Ti8C5 (trigonal ordered, R-3m, hexagonal axes, Z = 3) by measurement -> conventional cell volume 482.5 Å³
Co (P63/mmc, 2 atoms per cell, diffraction) by measurement -> conventional cell volume 22.15 Å³
Ti2GeC (H-phase, P63/mmc, Z = 2, X-ray diffraction) by measurement -> conventional cell volume 106.2 Å³
EuAsO4 (zircon, I41/amd, 24 atoms per cell) by measurement -> conventional cell volume 327.3 Å³
Ti6Ni16Ge7 (Mg6Cu16Si7 type, Fm-3m, 116 atoms per cell) by measurement -> conventional cell volume 1490 Å³
NiBi (anti-NiAs type, P63/mmc, Z = 2, 298 K) by measurement -> conventional cell volume 76.46 Å³
CuMoO4 (P-1, Z = 6, diffraction) by measurement -> conventional cell volume 456.5 Å³
H5C5SNO3 (Pbca, Z = 8, 298 K, diffraction) by measurement -> conventional cell volume 1231 Å³